Calculations on Sr<sub>2</sub>Mg<sub>2</sub>P<sub>3</sub> (space group C2/m) with HSE06 yield a computed E<sub>g</sub> of 1.10 eV. With HSE06+D3, we obtain for ordered Ga<sub>0.5</sub>Al<sub>0.5</sub>Bi (space group R3m) a computed E<sub>g</sub> of 0.00 eV. Calculations on a random solid solution of Sr<sub>0.062</sub>Cd<sub>0.938</sub>S (space group P6<sub>3</sub>mc) with HSE06 yield a computed E<sub>g</sub> of 2.31 eV. With HSE06, we obtain for Co<sub>2</sub>AlSi (space group Fm-3m) (-0.8% (110) biaxial strain) a computed E<sub>g</sub> of 0.00 eV. With LC-ωPBE, we obtain for PbGa2MgN4 (space group I-42m) (constrained to the MgGa2SnN4 lattice) a computed E<sub>g</sub> of 6.81 eV. Calculations on ZnIn<sub>2</sub>Te<sub>4</sub> (space group I-4) (at the r2SCAN+rVV10 geometry) with HSE06 yield a computed E<sub>g</sub> of 1.69 eV. Experiment gives it a band gap of 1.4 eV (indirect, photoconductivity). With mTASK, we obtain for MgAl<sub>2</sub>O<sub>4</sub> spinel (uniaxial strain ∥ [110]: -0.8%) a computed E<sub>g</sub> of 8.33 eV. With HSE06, we obtain for FeTiSbO<sub>6</sub> (space group P4<sub>2</sub>nm) a computed E<sub>g</sub> of 3.15 eV. With GGA-PBEsol, we obtain for KBiW<sub>2</sub>O<sub>8</sub> (space group I-4) a computed E<sub>g</sub> of 3.08 eV. With HSE06, we obtain for GeO<sub>2</sub> (space group Ama2) a computed E<sub>g</sub> of 5.68 eV. In experiments on GeO2 (rutile, P42/mnm), the band gap is 4.68 eV (10 K, optical absorption). Calculations on Li<sub>2</sub>EuGeSeS<sub>3</sub> (space group Cm) with r²SCAN yield a computed E<sub>g</sub> of 0.32 eV. With HSE06, we obtain for Ni<sub>2</sub>AuSn<sub>4</sub> (11-20) (space group R-3m) (slab thickness = 8.4 Å) a computed E<sub>g</sub> of 0.00 eV. With r2SCAN+rVV10, we obtain for Ba<sub>2</sub>Ag<sub>2</sub>SbP (space group P-6m2) a computed E<sub>g</sub> of 0.22 eV. With r2SCAN+rVV10, we obtain for CsGa<sub>5</sub>Sb<sub>6</sub> (space group Pnn2) a computed E<sub>g</sub> of 0.84 eV. With HSE06, we obtain for KNi<sub>2</sub>S<sub>3</sub> (space group R-3m) a computed E<sub>g</sub> of 1.45 eV. Calculations on AuCl<sub>3</sub> (space group P2<sub>1</sub>/c) ((001) biaxial strain, ε<sub>∥</sub> = +1%, ε<sub>⊥</sub> = 0) with LDA yield a computed E<sub>g</sub> of 1.13 eV. With HSE06, we obtain for BaTeSe<sub>3</sub> (space group Pnma) a computed E<sub>g</sub> of 1.89 eV. Calculations on P2NHF4 (space group No. 14) with HSE06 yield a computed E<sub>g</sub> of 6.05 eV. Calculations on AuInSn (space group P4<sub>2</sub>/mmc) with r²SCAN yield a computed E<sub>g</sub> of 0.00 eV. With r2SCAN0, we obtain for Ca<sub>7</sub>Mg(O<sub>2</sub>)<sub>8</sub> (space group P1) a computed E<sub>g</sub> of 6.58 eV. Calculations on alpha-MoTe<sub>2</sub> (shear strain of +4.5% between the [11-20] and [0001] directions) with DD-r2SCANH yield a computed E<sub>g</sub> of 1.13 eV. In the lab, unstrained MoTe2 (2H, P63/mmc) shows a band gap of 1.0 eV (indirect, bulk). With GGA-PBEsol, we obtain for Ta<sub>2</sub>CuGa<sub>3</sub> (space group P6<sub>3</sub>/mmc) a computed E<sub>g</sub> of 0.00 eV. Calculations on SnGeSi<sub>4</sub> (space group I-4m2) (-0.75% (001) biaxial strain) with r2SCAN0 yield a computed E<sub>g</sub> of 1.57 eV. Calculations on YAcUO<sub>6</sub> (space group P-31c) with HSE06 yield a computed E<sub>g</sub> of 4.02 eV.